Within r2SCAN+rVV10, nitromagnesite (Mg(NO3)2·6H2O) is found to have a nitrogen 2p occupation number per atom of 1.8, a centre of gravity of the occupied N 2p states with respect to the top of the valence band of -7.66 eV, a hydrogen 1s occupation number per atom of 0.4, a centre of gravity of the occupied H 1s states with respect to the top of the valence band of -6.83 eV, an oxygen 2p occupation number per atom of 4.8 and a centre of gravity of the occupied O 2p states with respect to the top of the valence band of -3.25 eV.

Within r2SCAN+rVV10 shifted to the HSE06 gap, Tl2Ce2US6 [C2/m] is found to have a n(0) of 2.25, an ε_∞ of 5.08, a n(589 nm) of 2.36, a double refraction at long wavelengths of 0.112, a Δn(589 nm) of 0.191 and a direct absorption onset at α = 1 μm⁻¹ of 2.52 eV.

Within r2SCAN+rVV10 shifted to the HSE06 gap, ZrBr2Cl6 [C2/c] is found to have a principal refractive index at 589 nm (axis close to the bc-plane normal) of 1.79, a refractive index n_b at 589 nm of 2.14 and a RI at 589 nm (3° from the c axis) of 2.22.

I4/mmm Ca4As2O(001) on R-3 BaSnF6(10-10) was studied in r2SCAN+rVV10 with HSE06 band edges, where its valence band offset (Ca4As2O relative to BaSnF6) equals 7.49 eV and its conduction band offset (Ca4As2O relative to BaSnF6) equals 1.59 eV.

Within HSE06, the point defect V_Zn in chalcopyrite ZnGeP2 (remark: further charges may be stable) is found to have a (2+/+) double donor level above the valence band of 0.25 eV, a (2+/+) double donor level below the conduction band of 1.64 eV, a (+/2-) transition level above the valence band of 0.48 eV and a (+/2-) transition level below the conduction band of 1.41 eV.

Ag2AsPS4 [P1] (temperature: 300 K) was studied in r2SCAN+rVV10, where its median speed of heat-carrying phonons along the lowest-κ direction equals 1.0 km/s and its median heat-carrier lifetime in the least thermally conductive direction equals 15 ps.

Within r2SCAN, Na6Zn(SO4)4·2H2O [P-1] is found to have a second-order elastic constant C44 of 27.3 GPa, a second-order elastic constant C55 of 23.3 GPa, a second-order elastic constant C66 of 19.1 GPa, a second-order elastic constant C14 of 6.8 GPa, a second-order elastic constant C15 of 3.0 GPa and a second-order elastic constant C16 of 0.8 GPa.

Ni2In2Ga [P-3m1] was studied in r2SCAN, where its heat of formation equals -0.28 eV/atom.

Within r2SCAN, La8ZnIn2 [C2/m] is found to have a second-order elastic constant C44 of 20.0 GPa, a second-order elastic constant C55 of 6.1 GPa, a second-order elastic constant C66 of 14.0 GPa, a second-order elastic constant C15 of -0.4 GPa, a second-order elastic constant C25 of -0.9 GPa and a second-order elastic constant C35 of -2.2 GPa.

NaYCr2O8 [I-4m2] was studied in r2SCAN, where its average Bader charge of Na equals 0.90 e, its average Bader charge of Y equals 2.33 e, its average Bader charge of Cr equals 2.20 e and its average Bader charge of O equals -0.95 e.

FePd6Pt5 [Immm] was studied in r2SCAN, where its d_NN(Pd–Pt) equals 2.69 Å, its d_NN(Fe–Pd) equals 2.70 Å and its Pt–Pt nearest-neighbor distance equals 2.71 Å.

Pd5InBi [P4/mmm] was studied in r2SCAN, where its ρλ along the worst axis equals 32.8 ×10⁻¹⁶ Ω m².

Within PBEsol, HfZrTi8Mn2 [P-1] is found to have a density of states N(E) averaged over approximately E_F ± 0.4 eV of 1.005 states/eV per atom, a Hill shear modulus of 59.05 GPa, a polycrystalline Young's modulus (Hill) of 153.9 GPa, a highest zone-center phonon frequency of the computed cell of 286.0 cm⁻¹, a ΔE_mix vs. C2/m ZrTi4Mn and C2/m HfTi4Mn of 0.010 meV atom⁻¹ and a Poisson's ratio (Voigt–Reuss–Hill average) of 0.303.

Within r2SCAN+rVV10, C14H12N2O8 [P-1] is found to have a heat of formation of -0.49 eV/atom.

Within TASK, W3VMn8 [P3m1] (-1.2% (0001) biaxial strain) is found to have a density of states N(E) averaged over approximately E_F ± 0.4 eV of 1.231 states/eV per atom.

Ba2Au2BiAs [P-6m2] was studied in r2SCAN+rVV10, where its imaginary part of the interband dielectric function at 3 eV equals 11 and its imaginary part of the interband dielectric function at 5 eV equals 6.5.

CsCu3O2 [P-3m1] (temperature: 300 K) was studied in r2SCAN, where its κ_L along a equals 1.6 W m⁻¹ K⁻¹, its b-direction phonon thermal conductivity k_ph equals 1.6 W m⁻¹ K⁻¹ and its κ_lat (c axis) equals 0.51 W m⁻¹ K⁻¹.

Within r2SCAN, Zr2VSe4 [C2/m] is found to have a bulk elastic modulus of 70 GPa.

Within r2SCAN, Y2InAl [Amm2] is found to have a ρλ along the worst axis of 30.8 ×10⁻¹⁶ Ω m² and a charge-current spin polarization P_j of 38 %.

Within r2SCAN, YHfAg4 [P4/mmm] is found to have an yttrium 4d occupation number per atom of 2.3, an occupied Y 4d band centre relative to E_F of -2.26 eV, a hafnium 5d occupation number per atom of 3.2, an occupied Hf 5d band centre relative to E_F of -2.28 eV, a silver 4d occupation number per atom of 9.7 and an occupied Ag 4d band centre relative to E_F of -5.38 eV.

Within PBEsol, InVO4-V is found to have a minimum optical phonon frequency ω_min at the Γ point (imaginary modes negative) of 87.91 cm⁻¹, a directionally averaged lattice thermal conductivity κ_L at 300 K of 4.576 W m⁻¹ K⁻¹ and a mean phonon thermal conductivity κ_ph at 300 K, excluding phonon-isotope scattering of 4.579 W m⁻¹ K⁻¹.

Interstitial O in 2H-CuAlO2 [P63/mmc] was studied in r2SCAN with HSE06 band edges (remark: further charges may be stable), where its no-phonon line energy for hole trapping by the defect in charge state -1 equals 2.11 eV, its lattice relaxation energy for hole capture by the -1 charge state equals 0.50 eV, its average vibrational quantum for hole capture by a center of charge -1 equals 54 meV, its lower bound to the Huang-Rhys S factor for hole capture at a centre in charge state -1 equals 9.3, its crossing-point barrier for nonradiative multiphonon hole capture by the center in charge state -1 equals 1.29 eV and its free-to-bound emission peak (radiative hole capture, initial q = -1) equals 1.61 eV.

Within r2SCAN+U+rVV10, KTlFeBr5 [C2/c] is found to have a centre of gravity of the occupied Fe 3d states with respect to the top of the valence band of -5.78 eV, a bromine 4p occupation number per atom of 5.5 and a centre of gravity of the occupied Br 4p states with respect to the top of the valence band of -1.59 eV.

Experimentally, Nb3Ir (Pm-3n) has a Debye temperature of 409 K (polycrystal, calorimetric, low-temperature specific heat). Nb3Ir [Pm-3n] was studied in PBE0, where its Debye temperature (Θ_D) equals 434 K.